We ran r²SCAN+U on strontium chromium vanadium oxide (Sr₂CrVO₆) [P4/mmm] and found that its volume is 11 A^3/atom. When AlSb [F-43m] is calculated with PBEsol+SOC, the volume is 29 A^3/atom. Measurements on it find a volume of 28.86 Å³/atom (diffraction). When ZnSn2As3 [Imm2] is calculated with r²SCAN+rVV10, the volume is 26 A^3/atom. We ran DFT (r2SCAN) on TaSi₃C₄ [P3m1] and found that its volume is 11 A^3/atom. We ran PET-OMAD-S (machine-learned potential) on GaB₂P₃ [P3m1] and found that its volume is 14 A^3/atom. When Ti₂CGe MAX phase [P6₃/mmc] is calculated with DFT (r2SCAN), the volume is 13 A^3/atom. When titanium boride (Ti₃B₂) [P4/mbm] is calculated with DFT (r2SCAN), the volume is 12 A^3/atom. When Mg2NF [I41/amd] is calculated with r²SCAN+D3, the volume is 11 A^3/atom. In the lab, it shows a volume of 11.00 Å³/atom (diffraction). When GaBPSb [P3m1] (-1.5% axial strain in the [0001] direction) is calculated with AM05, the volume is 19 A^3/atom. We ran PET-OMat-S (machine-learned potential) on 2H-silver indium oxide [P6₃/mmc] and found that its volume is 15 A^3/atom. When AgInO2 (R-3m) is measured, the volume is 14.63 Å³/atom (diffraction). We ran r²SCAN+rVV10 on Ta₃NbB₄S₂ [P3m1] (ISPIN = 1) and found that its volume is 13 A^3/atom. We ran r²SCAN+rVV10 on potassium zinc phosphide (KZnP) [P6₃/mmc] and found that its volume is 24 A^3/atom. In experiments on it, the volume is 24.48 Å³/atom (diffraction). We ran DFT (r2SCAN) on Sc3Bi [P63/mmc] and found that its volume is 24 A^3/atom. We ran r²SCAN+rVV10 on potassium copper iron chloride (K₂CuFeCl₆) [C2/m] and found that its volume is 24 A^3/atom. When B2 YAu [Pm3̄m] is calculated with DFT (r2SCAN), the volume is 23 A^3/atom. Experiment gives it a volume of 22.54 Å³/atom (diffraction). When Cs₂Sr₂(CO₃)₃ [I2₁3] is calculated with DFT (PBEsol), the volume is 16 A^3/atom. We ran DFT (LDA) on Ti2CN [P4/mmm] and found that its volume is 9 A^3/atom. When WMoCAl [P3m1] is calculated with DFT (LDA), the volume is 13 A^3/atom. When gallium-I (at 5 GPa) is calculated with DFT (PBEsol), the volume is 18 A^3/atom. As measured, Ga (Cmce) at ambient pressure has a volume of 19.59 Å³/atom (diffraction). We ran DFT (r2SCAN) on CuInGe₂P₄ [I4̄2m] and found that its volume is 21 A^3/atom. We ran DFT (r2SCAN) on cesium indium gallium bromide (Cs₂InGaBr₆) [Fm3̄m] and found that its volume is 36 A^3/atom. We ran DFT (LDA) on intermetallic AgAl₆ [R3̄] and found that its volume is 16 A^3/atom. When Hf₂ZrS₄Se₂ [C2/m] is calculated with PBE+D3(BJ), the volume is 23 A^3/atom. We ran DFT (PBE) on intermetallic YIrGa [Pnma] and found that its volume is 19 A^3/atom. When europium magnesium germanide (EuMg₂Ge₂) [P4/mmm] is calculated with DFT (r2SCAN), the volume is 22 A^3/atom. We ran r²SCAN+rVV10 on lead titanium oxide (Pb₅Ti₂O₉) [Imm2] and found that its volume is 16 A^3/atom. We ran PET-OMAD-S (machine-learned potential) on wurtzite aluminum nitride (at 1.5 GPa) and found that its volume is 10 A^3/atom. Measurements on AlN (P63mc) at ambient pressure find a volume of 10.43 Å³/atom (diffraction). We ran DFT (r2SCAN) on intermetallic CuSn₃ [P4/mmm] and found that its volume is 23 A^3/atom. When β-gallium(II) sulfide [P6₃/mmc] is calculated with DFT (r2SCAN), the volume is 23 A^3/atom. Experiment gives it a volume of 21.57 Å³/atom (diffraction). We ran r²SCAN+rVV10 on Fe(OH)₂Cl [C2/m] and found that its volume is 12 A^3/atom. When galena (lead sulfide) (at 4 GPa) is calculated with DFT (PBEsol), the volume is 24 A^3/atom. When PbS (Fm-3m) at ambient pressure is measured, the volume is 25.86 Å³/atom (120 K, diffraction). We ran DFT (PBEsol) on cesium hexafluoroniobate [R3̄] and found that its volume is 18 A^3/atom. In the lab, it shows a volume of 18.22 Å³/atom (diffraction).